DFT results

Ga3Sc10As3 in P-62m by DFT-r2SCAN -> DOS(EF) 0.45 per eV per atom
YRhC2 in Amm2 by DFT (LDA) -> formation energy per atom -0.38 eV/atom
PaBiS3 in P2_1/m by DFT-HSE06 -> calculated Eg^dir 0.51 eV, calculated band gap including spin-orbit coupling 0.00 eV
La2Pd2In in Immm by DFT-r2SCAN -> electric field gradient (EFG) Vzz at lanthanum nuclei 6.29 ×10²¹ V/m², EFG asymmetry parameter η at the La site 0.77, La quadrupolar coupling magnitude 31.3 MHz, La NQR frequency ν_NQR (highest line) 6.29 MHz, electric field gradient (EFG) Vzz at palladium nuclei 15.4 ×10²¹ V/m², EFG asymmetry parameter η at the Pd site 0.03
rutile-type nickel difluoride by DFT-PBEsol -> formation energy per atom -1.64 eV/atom [observed: formation enthalpy = -651 kJ/mol (298 K, thermochemical tables)]
Y3CuGeS7 in P63, Cu on Y's site by r²SCAN with HSE06 band edges -> no. of unpaired electrons for defect charge 0 0.00, no. of unpaired electrons for defect charge -1 1, no. of unpaired electrons for defect charge -2 0.00, no. of unpaired electrons for defect charge -4 0.00
GaSc2YO in P4/mmm by DFT-PBEsol -> lowest zone-centre optic mode frequency (negative when imaginary) 96.75 cm⁻¹
Cr2La2B3 in Cmm2 by DFT-r2SCAN -> total magnetic moment per atom 0.03 μB/atom